Simulation summary

When ordered Cd0.5Zn0.5Te (P-4m2) is calculated with PET-OMAD-S (machine-learned potential), the lowest ω_opt(Γ) (< 0 if imaginary) is 44.52 cm^-1, the mean linear expansion coefficient α at room temperature is 6.888 ppm/K, the overall Grueneisen parameter (T = 300 K) is 0.681, the constant-pressure heat capacity (Cp) at room temperature is 48.62 J/(mol K) and the entropy at 298.15 K is 88.30 J/(mol K).
When ordered Hg0.5Cd0.5S (R3m) is calculated with PET-OMAD-S (machine-learned potential), the lowest ω_opt(Γ) (< 0 if imaginary) is 29.83 cm^-1, the mean linear expansion coefficient α at room temperature is 3.879 ppm/K, the overall Grueneisen parameter (T = 300 K) is 0.447, the constant-pressure heat capacity (Cp) at room temperature is 46.76 J/(mol K) and the entropy at 298.15 K is 80.36 J/(mol K).
We ran PET-OMAD-S (machine-learned potential) on sodium yttrium sulfide (NaYS2) (R-3m) and found that its lowest ω_opt(Γ) (< 0 if imaginary) is 125.5 cm^-1, its mean linear expansion coefficient α at room temperature is 24.00 ppm/K, its linear thermal expansivity normal to the c-axis at room temperature is 10.02 ppm/K, its CTE ∥ c at room temperature is 51.96 ppm/K, its overall Grueneisen parameter (T = 300 K) is 1.968 and its constant-pressure heat capacity (Cp) at room temperature is 96.96 J/(mol K).
We ran DFT-PBEsol on CdZn2Se3 (I-4m2) and found that its lowest ω_opt(Γ) (< 0 if imaginary) is 47.67 cm^-1, its mean linear expansion coefficient α at room temperature is 6.383 ppm/K, its overall Grueneisen parameter (T = 300 K) is 0.705, its constant-pressure heat capacity (Cp) at room temperature is 143.46 J/(mol K) and its entropy at 298.15 K is 231.66 J/(mol K).
We ran DFT-PBEsol on MgGeSe3 (R-3) and found that its lowest ω_opt(Γ) (< 0 if imaginary) is 67.71 cm^-1, its mean linear expansion coefficient α at room temperature is 12.81 ppm/K, its overall Grueneisen parameter (T = 300 K) is 1.328, its constant-pressure heat capacity (Cp) at room temperature is 120.45 J/(mol K) and its entropy at 298.15 K is 179.25 J/(mol K).
We ran DFT-PBEsol on MgCdTe2 (R3m) and found that its lowest ω_opt(Γ) (< 0 if imaginary) is 33.68 cm^-1, its mean linear expansion coefficient α at room temperature is 4.768 ppm/K, its overall Grueneisen parameter (T = 300 K) is 0.472, its constant-pressure heat capacity (Cp) at room temperature is 95.88 J/(mol K) and its entropy at 298.15 K is 171.52 J/(mol K).
We ran DFT-PBEsol on TiNi2Sn (Fm-3m) (at 6 GPa) and found that its lowest ω_opt(Γ) (< 0 if imaginary) is 130.8 cm^-1, its mean linear expansion coefficient α at room temperature is 13.65 ppm/K, its overall Grueneisen parameter (T = 300 K) is 2.769, its constant-pressure heat capacity (Cp) at room temperature is 98.92 J/(mol K) and its entropy at 298.15 K is 142.32 J/(mol K). Measurements on TiNi2Sn (cubic full Heusler, Fm-3m) at ambient pressure find a linear thermal expansion coefficient of 13.3 10⁻⁶/K (295 K, dilatometry).
When Ta2NbN3 (P-6m2) is calculated with DFT-PBEsol, the lowest ω_opt(Γ) (< 0 if imaginary) is 131.8 cm^-1, the mean linear expansion coefficient α at room temperature is 4.130 ppm/K, the linear thermal expansivity normal to the c-axis at room temperature is 4.229 ppm/K, the CTE ∥ c at room temperature is 3.934 ppm/K, the overall Grueneisen parameter (T = 300 K) is 1.528 and the constant-pressure heat capacity (Cp) at room temperature is 111.42 J/(mol K).
When gamma-molybdenum monocarbide (MoC) (P-6m2) (at 10 GPa) is calculated with PET-OMAD-S (machine-learned potential), the lowest ω_opt(Γ) (< 0 if imaginary) is 618.1 cm^-1, the mean linear expansion coefficient α at room temperature is 4.358 ppm/K, the linear thermal expansivity normal to the c-axis at room temperature is 4.396 ppm/K, the CTE ∥ c at room temperature is 4.283 ppm/K, the overall Grueneisen parameter (T = 300 K) is 1.640 and the constant-pressure heat capacity (Cp) at room temperature is 34.68 J/(mol K). Experimentally, MoC (hexagonal) at ambient pressure has a linear thermal expansion coefficient of 5.76 10⁻⁶/K. Experimentally, MoC (phase not stated) at ambient pressure has a linear thermal expansion coefficient of 5.67 10⁻⁶/K (298 to 1273 K) and a heat capacity of 30.7 J/(mol K) (298 K).
We ran DFT-PBEsol on LiCoSe2 (R-3m) and found that its lowest ω_opt(Γ) (< 0 if imaginary) is 158.0 cm^-1, its mean linear expansion coefficient α at room temperature is 16.50 ppm/K, its overall Grueneisen parameter (T = 300 K) is 1.220, its constant-pressure heat capacity (Cp) at room temperature is 94.52 J/(mol K) and its entropy at 298.15 K is 123.76 J/(mol K).
When NbAl (I41/amd) is calculated with PET-OMAD-S (machine-learned potential), the lowest ω_opt(Γ) (< 0 if imaginary) is 144.4 cm^-1, the mean linear expansion coefficient α at room temperature is 9.992 ppm/K, the linear thermal expansivity normal to the c-axis at room temperature is 12.51 ppm/K, the CTE ∥ c at room temperature is 4.962 ppm/K, the overall Grueneisen parameter (T = 300 K) is 1.773 and the constant-pressure heat capacity (Cp) at room temperature is 45.98 J/(mol K).
We ran DFT-PBEsol on Ta2MoN3 (P-6m2) and found that its lowest ω_opt(Γ) (< 0 if imaginary) is 120.9 cm^-1, its mean linear expansion coefficient α at room temperature is 5.020 ppm/K, its linear thermal expansivity normal to the c-axis at room temperature is 4.176 ppm/K, its CTE ∥ c at room temperature is 6.707 ppm/K, its overall Grueneisen parameter (T = 300 K) is 1.777 and its constant-pressure heat capacity (Cp) at room temperature is 116.82 J/(mol K).
We ran DFT-PBEsol on ordered Ga0.75Al0.25As (P-4m2) and found that its lowest ω_opt(Γ) (< 0 if imaginary) is 67.85 cm^-1, its mean linear expansion coefficient α at room temperature is 5.623 ppm/K, its overall Grueneisen parameter (T = 300 K) is 0.706, its constant-pressure heat capacity (Cp) at room temperature is 46.08 J/(mol K) and its entropy at 298.15 K is 63.42 J/(mol K).
When TaRuN (P4/nmm) is calculated with PET-OMAD-S (machine-learned potential), the lowest ω_opt(Γ) (< 0 if imaginary) is 61.86 cm^-1, the mean linear expansion coefficient α at room temperature is 5.618 ppm/K, the overall Grueneisen parameter (T = 300 K) is 1.735, the constant-pressure heat capacity (Cp) at room temperature is 62.07 J/(mol K) and the entropy at 298.15 K is 75.33 J/(mol K).
We ran PET-OMAD-S (machine-learned potential) on Hf3TiN4 (P4/mmm) and found that its lowest ω_opt(Γ) (< 0 if imaginary) is 100.5 cm^-1, its mean linear expansion coefficient α at room temperature is 7.409 ppm/K, its linear thermal expansivity normal to the c-axis at room temperature is 8.174 ppm/K, its CTE ∥ c at room temperature is 5.878 ppm/K, its overall Grueneisen parameter (T = 300 K) is 1.870 and its constant-pressure heat capacity (Cp) at room temperature is 157.04 J/(mol K).
When hexagonal close-packed lutetium (Lu) is calculated with PET-OMAD-S (machine-learned potential), the lowest ω_opt(Γ) (< 0 if imaginary) is 65.84 cm^-1, the mean linear expansion coefficient α at room temperature is 9.968 ppm/K, the linear thermal expansivity normal to the c-axis at room temperature is 8.381 ppm/K, the CTE ∥ c at room temperature is 13.14 ppm/K, the overall Grueneisen parameter (T = 300 K) is 0.942 and the constant-pressure heat capacity (Cp) at room temperature is 24.80 J/(mol K). Experimentally, it has a linear thermal expansion coefficient of 9.9 10⁻⁶/K (hcp, 297 K, polycrystal average), a linear thermal expansion coefficient of 4.8 10⁻⁶/K (A3 (hP2), single crystal, in the basal plane, 297 K), a linear thermal expansion coefficient of 20 10⁻⁶/K (A3 (hP2), single crystal, along c, 297 K), a Grüneisen parameter of 1.15 (hcp) and a heat capacity of 26.9 J/(mol K) (hcp, 298 K).